Bi2SeS2 (#166) was studied in r²SCAN+D4, where its atomic volume equals 27 Å^3/atom. magnesium thiocyanate (Mg(SCN)2) (#12) was studied in r²SCAN+rVV10, where its atomic volume equals 17 Å^3/atom. Within optB86b-vdW, Ca4Bi2Te3I2 (P-3m1) is found to have an atomic volume of 36 Å^3/atom. Within r2SCAN meta-GGA, ZnNi3 (#221) is found to have an atomic volume of 11 Å^3/atom. Within r²SCAN+rVV10, cesium strontium bromide (CsSrBr3) (#62) is found to have an atomic volume of 40 Å^3/atom. Within SevenNet-0 (machine-learned potential), boron nitride (BN) (#216) (biaxially strained by -0.5% in the (111) plane) is found to have an atomic volume of 6 Å^3/atom. Experiment gives unstrained BN (F-43m) a volume of 5.91 Å³/atom (diffraction). potassium fluoride (KF) (#225) was studied in PBEsol+D3(BJ), where its atomic volume equals 18 Å^3/atom. As measured, it has a volume of 19.11 Å³/atom (diffraction). erbium phosphate (ErPO4) (#63) was studied in r2SCAN meta-GGA, where its atomic volume equals 12 Å^3/atom. Experimentally, ErPO4 (I41/amd) has a volume of 11.73 Å³/atom (diffraction). MnBeGeTe4 (#82) was studied in r²SCAN+rVV10, where its atomic volume equals 29 Å^3/atom. Within r²SCAN+U, AlFeLa2O6 (#14) is found to have an atomic volume of 12 Å^3/atom. Within r2SCAN meta-GGA, OsAgO3 (#227) is found to have an atomic volume of 13 Å^3/atom. Within r2SCAN meta-GGA, KAlSiS4 (I-4) is found to have an atomic volume of 26 Å^3/atom. Within GGA-PBEsol, zinc blende cadmium selenide (biaxially strained by +0.8% in the (111) plane) is found to have an atomic volume of 28 Å^3/atom. Measurements on unstrained CdSe (P63mc) find a volume of 28.05 Å³/atom (diffraction). AcLaBr2 (#164) was studied in r²SCAN+rVV10, where its atomic volume equals 30 Å^3/atom. Within HSE06 hybrid DFT, SnK2Se3 (#2) is found to have an atomic volume of 35 Å^3/atom. Mg2Zn2TeSe3 (Fmm2) was studied in HSEsol, where its atomic volume equals 26 Å^3/atom. Within r2SCAN meta-GGA, NbTiS4 (#10) is found to have an atomic volume of 20 Å^3/atom. Within r2SCAN meta-GGA, CsMgCd (I-42m) is found to have an atomic volume of 42 Å^3/atom. magnesite (MgCO3) (R-3c) was studied in GGA-PBE, where its atomic volume equals 10 Å^3/atom. When MgCO3 (R-3c) is measured, the volume is 9.31 Å³/atom (297 K, diffraction). BaSb3 (#221) was studied in r²SCAN+rVV10, where its atomic volume equals 30 Å^3/atom. ZnNi3KAs3 (#63) (non-spin-polarized) was studied in r²SCAN+rVV10, where its atomic volume equals 17 Å^3/atom. dicalcium nitride (Ca2N) (#166) was studied in r2SCAN meta-GGA, where its atomic volume equals 24 Å^3/atom. In experiments on Ca2N (R-3m), the volume is 24.02 Å³/atom (298 K, diffraction). Within GGA-PBE, aluminum hydride (AlH3) (#167) (biaxially strained by +1.5% in the (0001) plane) is found to have an atomic volume of 9 Å^3/atom. In experiments on unstrained AlH3 (Pnnm), the volume is 9.52 Å³/atom (293 K, diffraction). diyttrium carbide (Y2C) (#166) (biaxially strained by -3% in the (0001) plane) was studied in GGA-PBE, where its atomic volume equals 22 Å^3/atom. Measurements on unstrained Y2C (R-3m) find a volume of 22.71 Å³/atom (diffraction).